First-principles data

We ran HSE06 on sodium hexabromorhenate in P2_1/c, No. 14 and found that its theoretical bandgap is 2.69 eV. We ran WC on TiTaCo3Ir in R3m, No. 160 and found that its density of electronic states g(E) within roughly 0.2 eV on either side of the Fermi level is 1.484 states/eV per atom, its spin polarization near the Fermi level is -0.77 % and its largest single-site spin moment (m_max) is 0.271 Bohr magnetons. When cubic zirconium oxysulfide is calculated with r2SCAN (remark: signs depend on the cell's orientation), the electronic contribution to the electro-optic coefficient r41 is -1.90 pm/V. When MgMn2PbO6 in R3, No. 146 is calculated with MACE-MPA-0 (machine-learned potential) (remark: doubtful: this method may have relaxed the cell to another structure than the given one), the volume per atom is 11.5 A^3/atom. We ran r2SCAN on HfTi2C in Cmmm, No. 65 and found that its L* value is 76, its CIELAB a* is 3, its yellowness (b*) is 6 and its C*_ab is 7. We ran r2SCAN on Y2Pt2Al3 in C2/m, No. 12 and found that its avg. Bader charge (Y) is 1.68 e, its avg. Bader charge (Pt) is -3.48 e and its avg. Bader charge (Al) is 1.20 e. Experiment gives Ba2ZrTiO6 (alloy, Pm-3m) a band gap of 3.3 eV (diffuse reflectance). When Ba2ZrTiO6 in R-3m, No. 166 is calculated with HSE06, the theoretical smallest direct gap is 3.77 eV, the theoretical band gap including spin-orbit coupling is 3.76 eV, the density is 6.21 g/cm3 and the energy relative to competing phases is 10 meV per atom. We ran r²SCAN+rVV10 on the (101) surface of AgMn2InSe4 in I-4 (remark: may be polar) and found that its γ_surf is 0.66 J/m^2. When Fe5Al in Cmmm, No. 65 is calculated with r2SCAN, the density is 7.05 g/cm3. When K3BAs2 in C2/c, No. 15 is calculated with r²SCAN+rVV10, the RMS atomic displacement (K, a axis, 298 K) is 0.192 angstrom, the K rms displacement from equilibrium along b, ⟨u_b²⟩^(1/2), at 298 K is 0.167 angstrom, the √⟨u_c²⟩ of K at 298 K is 0.174 angstrom, the RMS atomic displacement (B, a axis, 298 K) is 0.137 angstrom, the B rms displacement from equilibrium along b, ⟨u_b²⟩^(1/2), at 298 K is 0.137 angstrom and the √⟨u_c²⟩ of B at 298 K is 0.134 angstrom. When CaCrF5 (C2/c) is measured, the Curie-Weiss temperature is -28 K (powder, magnetic susceptibility). We ran r²SCAN+U on CaCrF5 in P2_1/c, No. 14 and found that its Curie–Weiss temperature is 0.29 K. When Pb3Zn3(TeO6)(PO4)2 in P321, No. 150 is calculated with r2SCAN, the C11 is 123 GPa, the C12 is 57.3 GPa, the C13 is 67.9 GPa, the C33 is 148 GPa, the C44 is 34.2 GPa and the C14 is -1.9 GPa. When 2H-PbI2 in P-3m1 is calculated with r²SCAN+SOC, the a-axis Seebeck coefficient α_a (undoped, T = 900 K) is -543 μV/K and the Seebeck coefficient S_c of the undoped material at 900 K is 854 μV/K. We ran r²SCAN+rVV10 with HSE06 band edges on a film of cubic PbS(100) on orthorhombic SrHfO3(010) and found that its valence band step from SrHfO3 to PbS is 2.87 eV. When CuCrO2 (R-3m) is measured, the bulk modulus is 156.7 GPa (powder, high-pressure X-ray diffraction). When cuprous chromite in R-3m, No. 166 is calculated with SCAN, the compression modulus is 178 GPa. When Lu3Rh9Sn3Si2 in P-62m, No. 189 is calculated with r2SCAN, the number of 5d electrons per lutetium atom in filled states is 2.0, the E_F-referenced center of mass of the occupied Lu 5d partial DOS is -3.18 eV, the number of 4f electrons per lutetium atom in filled states is 14, the E_F-referenced center of mass of the occupied Lu 4f partial DOS is -4.82 eV, the number of 4d electrons per rhodium atom in filled states is 8.4 and the E_F-referenced center of mass of the occupied Rh 4d partial DOS is -2.90 eV. We ran HSE06+SOC on holes in BaAl(BO3)F2 in P63/m (remark: The holes are so heavy that they may hop rather than move in bands, which the calculation assumes) and found that its thermoelectric power at room temperature and a carrier density of 1e+18 cm⁻³ is 809 μV/K, its thermoelectric power at room temperature and a carrier density of 1e+19 cm⁻³ is 611 μV/K, its thermoelectric power at room temperature and a carrier density of 1e+20 cm⁻³ is 412 μV/K and its thermoelectric power at room temperature and a carrier density of 1e+21 cm⁻³ is 212 μV/K. When the (10-10) surface of CsNiI3 in P63/mmc (13.7 Å film) is calculated with HSEsol (remark: not the ground state), the E_vac − E_CBM is 3.13 eV. We ran r2SCAN on Y2Pd3PtGe4 in P-4m2 and found that its number of 4s electrons per germanium atom in filled states is 1.4, its E_F-referenced center of mass of the occupied Ge 4s partial DOS is -9.21 eV, its number of 4p electrons per germanium atom in filled states is 2.9 and its E_F-referenced center of mass of the occupied Ge 4p partial DOS is -3.69 eV. We ran r²SCAN+rVV10 on cubic C(110)/cubic La2Hf2O7(110) and found that its shortest nearest-neighbour distance across the interface is 1.38 angstrom. When Rb2BiPuTe4 in P2/m, No. 10 is calculated with r²SCAN+rVV10, the volume per atom is 38.5 A^3/atom. We ran PBEsol on PuRh3 in Pm-3m, No. 221 ((111) biaxial strain, ε = +2.4%) (remark: without LO-TO splitting) and found that its highest phonon wavenumber at q = 0 (without LO–TO splitting) is 183 cm^-1. When Ti5Bi in Cmmm, No. 65 is calculated with r2SCAN, the principal component of the electric field gradient at the bismuth site is 18.6 ×10²¹ V/m², the EFG asymmetry (Bi) is 0.02, the magnitude of C_Q(Bi) is 190 MHz and the highest nuclear quadrupole resonance frequency of bismuth is 31.6 MHz. When FeCo3Ga2 in Cmmm, No. 65 is calculated with LDA (remark: doubtful: it includes the strain energy of another functional's geometry), the ΔH_f is -0.24 eV/atom. When La2Au3GaAl4 in P-4m2 is calculated with PBEsol+SOC, the electron-phonon coupling parameter λ_ep is 0.38, the partial λ of the lowest three phonon branches relative to λ_tot is 27 %, the T_c is 0.13 K, the superconducting critical temperature T_c (anisotropic calculation) is 0.13 K, the Tc (McMillan) is 0.16 K and the critical temperature T_c estimated with the Allen–Dynes equation is 0.16 K. When the junction between InSb0.3125As0.6875 and In0.375Ga0.625As0.0625Sb0.9375, strained to InSb0.3125As0.6875 (001) is calculated with HSE06+SOC, the conduction band step from InSb0.3125As0.6875 to In0.375Ga0.625As0.0625Sb0.9375 is 0.545 eV and the valence band step from In0.375Ga0.625As0.0625Sb0.9375 to InSb0.3125As0.6875 is -0.310 eV. When Ho4GaGe3 in Pmm2 is calculated with r2SCAN, the volume per atom is 22.4 A^3/atom. When YScRuAg in P4mm, No. 99 is calculated with r2SCAN (remark: metallic, and in good metals electrons carry most of the heat), the electronic contribution to the thermal conductivity at room temperature (Wiedemann–Franz law) is 49 W/m-K, the K/G is 2.40, the compressional wave velocity is 4.55 km s⁻¹, the transverse wave speed c_T is 2.35 km s⁻¹, the Debye sound velocity v_D is 2.64 km s⁻¹, the Debye temperature (Θ_D) is 290 K and the minimum lattice thermal conductivity κ_min is 0.70 W/m-K. We ran r2SCAN on La5Ge2C2 in Pbam, No. 55 and found that its ΔH_f is -0.66 eV/atom. We ran r2SCAN on CoAu4Zn5 in P4/mmm, No. 123 and found that its Drude plasma energy ħΩ_p is 6.60 eV, its Fermi-surface rms average of v_F is 10.6 ×10⁵ m/s, its ρ_0λ product is 12.4 ×10⁻¹⁶ Ω m², its smallest principal plasma frequency is 4.75 eV, its maximum plasma energy ħω_p is 7.35 eV and its electrical resistivity times electron mean free path (ρ·λ) for transport along the best axis is 10.1 ×10⁻¹⁶ Ω m². We ran r²SCAN+rVV10 on alpha-vanadium pentoxide in Pmmn, No. 59 (temp. 600 K) and found that its phonon frequency below which 50% of the heat is carried is 99 cm^-1 and its phonon frequency below which 90% of the heat is carried is 611 cm^-1. When Zr2WCo3 in R-3m is calculated with r2SCAN, the principal component of the electric field gradient at the zirconium site is 2.53 ×10²¹ V/m², the EFG asymmetry (Zr) is 0.00, the magnitude of C_Q(Zr) is 10.8 MHz, the highest nuclear quadrupole resonance frequency of zirconium is 3.23 MHz, the principal component of the electric field gradient at the tungsten site is -1.87 ×10²¹ V/m² and the EFG asymmetry (W) is 0.00.